Computed values

Compound; Space group; System; observed; Method; Average volume per atom [Å3/atom]
tetragonal Ir1 Mg1 Rh1 Si2; No. 129; -; -; r²SCAN; 16
orthorhombic B1 C1 Mo1 Ta2; No. 63; -; -; r²SCAN; 12
cubic Bi3 Sm1; No. 229; -; -; r2SCAN+rVV10; 35
Ag9GaTeS5; P213; -; -; r2SCAN+rVV10; 20
antiperovskite Rb3AuO; Pm-3m; -; volume 33.29 Å³/atom (diffraction); r2SCAN+rVV10; 32
orthorhombic H4 Na1 Rh1; No. 63; -; -; r²SCAN; 9
tetragonal Br4 Cu1 Ga1; No. 82; -; -; r²SCAN; 30
delta-TiH2; -; ε_biax = +1% in the (001) plane; unstrained TiH2 (Fm-3m): volume 7.25 Å³/atom (diffraction); PBEsol; 7